La3HfGe2As3 (space group P63/mcm) by r2SCAN meta-GGA => net magnetic moment μ 0.00 μ_B/atom
Mg5Al3 (space group #38) by AM05 => theoretical electronic band gap 0.00 eV
CsFeF4 (space group #121) by r²SCAN+U (remark: the magnetic order is undecided) => maximum magnetic moment on an individual atom 3.85 μB, magnetization 0.41 T, energy gain of the FM state over the most stable alternative spin configuration 0.2 meV per magnetic atom
Na2HgSnS4 (space group #82) by r²SCAN+rVV10 => density 3.92 g/cc, decomposition energy (negative if stable) 63 meV per atom, cohesive energy (E_coh) 3.13 eV atom⁻¹
NbNI, 2D sheet by rev-vdW-DF2 => near-Fermi-level density of states (DOS, window half-width ≈ 0.2 eV) 0.554 states/eV per atom
Cs3PdF5 (space group #123) by r²SCAN+rVV10 => formation energy -2.44 eV atom⁻¹
CsSbO2 (space group #15) by full matrix elements in PBEsol, on HSE06's bands => full-matrix-element electron mobility 9 cm² V⁻¹ s⁻¹
M'-YTaO4 (space group P2/c) by evGW0 => theoretical electronic band gap 6.58 eV; vs experiment: optical gap 5.1 eV (at an unstated temperature, from absorption and luminescence, on a powder)